At the r2SCAN meta-GGA level, LuNiAl [P$\bar{6}$2m] shows a bulk modulus B$_0$ of 109 GPa.
At the r²SCAN+rVV10 level, Na$_2$La$_2$Sb$_2$O [I4/mmm] shows a bulk modulus B$_0$ of 56 GPa.
At the PET-OMat-S (machine-learned potential) level, LiNi$_2$Ge [Fm$\bar{3}$m] (keeping the LiNi$_2$Sn lattice) shows a bulk modulus B$_0$ of 54 GPa.
At the r2SCAN meta-GGA level, Ti$_2$MoN$_3$ [P$\bar{6}$2m] shows a bulk modulus B$_0$ of 311 GPa.
When CsF (NaCl structure, Fm-3m) at ambient pressure is measured, the bulk modulus is 23.5 GPa (298 K, adiabatic). At the DFT (PBEsol) level, rock-salt CsF [Fm-3m] (at 3 GPa) shows a bulk modulus B$_0$ of 41 GPa.
According to r2SCAN meta-GGA, LuIrGa$_2$ [Cmcm] has a bulk modulus B$_0$ of 120 GPa.
At the DFT (PBEsol) level, ordered Mg$_{0.25}$Zn$_{0.75}$O [Pm$\bar{3}$m] shows a bulk modulus B$_0$ of 180 GPa.
According to PET-MAD-S 1.6 (machine-learned potential), Cs4PdPtC4 [P-3m1] (1 + 1 superlattice) has a bulk modulus B$_0$ of 34 GPa.
Measurements on PbTiO3 (P4mm) find a bulk modulus of 88 GPa (tetragonal perovskite, single crystal, Brillouin light scattering). According to DFT (PBEsol), tetragonal PbTiO$_3$ [P4mm] has a bulk modulus B$_0$ of 74 GPa.
According to DFT (PBE), KNb$_4$O$_5$F [P4/mmm] has a bulk modulus B$_0$ of 144 GPa.
According to r2SCAN meta-GGA, ZrMoNb$_2$N$_4$ [P$\bar{6}$m2] has a bulk modulus B$_0$ of 315 GPa.
Measurements on NbC (Fm-3m) at ambient pressure find a bulk modulus of 320 GPa (298 K, isothermal). According to DFT (PBEsol), rock salt NbC (at a pressure of 2.5 GPa) has a bulk modulus B$_0$ of 332 GPa.
According to DFT (PBEsol), YZrB$_4$ [Pmmm] has a bulk modulus B$_0$ of 208 GPa.
According to r2SCAN meta-GGA, LaThSi$_2$ [Amm2] has a bulk modulus B$_0$ of 81 GPa.
At the PET-OMAD-S (machine-learned potential) level, ordered Al$_{0.5}$In$_{0.5}$P [P$\bar{4}$m2] shows a bulk modulus B$_0$ of 73 GPa.
At the DFT-LDA level, ScInN2 [P-4m2] shows a bulk modulus B$_0$ of 150 GPa.
In experiments on Ba (Im-3m), the bulk modulus is 10 GPa. At the DFT-LDA level, Ba-I shows a bulk modulus B$_0$ of 10 GPa.
According to r2SCAN meta-GGA, La$_3$MnP$_3$Se [R3m] has a bulk modulus B$_0$ of 67 GPa.
At the r²SCAN+rVV10 level, RbLiTeO$_4$ [P2$_1$/m] shows a bulk modulus B$_0$ of 58 GPa.
Measurements on ZnS (P63mc) find a bulk modulus of 80 GPa (energy-dispersive x-ray diffraction in a diamond anvil cell). According to DFT (PBEsol), wurtzite ZnS [P63mc] has a bulk modulus B$_0$ of 79 GPa.
According to DFT (PBEsol), Al2PAs [R-3m] has a bulk modulus B$_0$ of 98 GPa.
At the DFT (PBE) level, orthorhombic YNiO$_3$ perovskite shows a bulk modulus B$_0$ of 178 GPa.
According to PET-OMAD-S (machine-learned potential), LaZn$_5$ [P6/mmm] has a bulk modulus B$_0$ of 78 GPa.
According to DFT (PBEsol), GaBP2 [P-4m2] has a bulk modulus B$_0$ of 118 GPa.